AlGa2IrSc3Ge2 [Amm2] was studied in r²SCAN, where its minimum iridium–aluminum bond distance d_min equals 2.54 Å, its minimum gallium–germanium bond distance d_min equals 2.59 Å and its minimum scandium–iridium bond distance d_min equals 2.74 Å.
Pd4RhMg5 [P4/mmm] was studied in r²SCAN, where its bulk modulus B equals 109 GPa.
Zn4Pd5Mn [P4/mmm] was studied in r²SCAN, where its elastic constant C11 equals 249 GPa, its elastic constant C12 equals 89.0 GPa, its elastic constant C13 equals 134 GPa, its elastic constant C33 equals 198 GPa, its elastic constant C44 equals 89.0 GPa and its elastic constant C66 equals 56.4 GPa.
C5H4BrClCuN [P21/c] was studied in r2SCAN+rVV10, where its bulk modulus B equals 15 GPa.
Ru5NbHf2B2 [P4/mbm] was studied in r²SCAN, where its ε_2^inter(0.5 eV) equals 20, its ε_2^inter(0.75 eV) equals 11, its ε_2^inter(1 eV) equals 13, its ε_2^inter(1.25 eV) equals 15, its ε_2^inter(1.5 eV) equals 20 and its ε_2^inter(2 eV) equals 30.
Sn on Zn's site in amorphous InGaZnO4 (mean over sites) was studied in HSE06 (remark: this method failed its lab check; a learned potential made the glass; often metastable), where its ε(0/2+) − E_v equals 2.71 eV and its E_c − ε(0/2+) equals -0.04 eV.
Within r²SCAN, Fe2Mn3Si3 [P63/mcm] is found to have a density of states within about 0.4 eV of the Fermi energy of 0.468 states/eV per atom, a DOS spin polarization near E_F of -34.04 % and a largest single-site spin moment (m_max) of 3.282 μ_B.
Within r²SCAN, SnVNi2 [C2/m] is found to have a V/N of 14 Å³/atom. As measured, SnVNi2 (Fm-3m) has a volume of 13.74 Å³/atom (diffraction).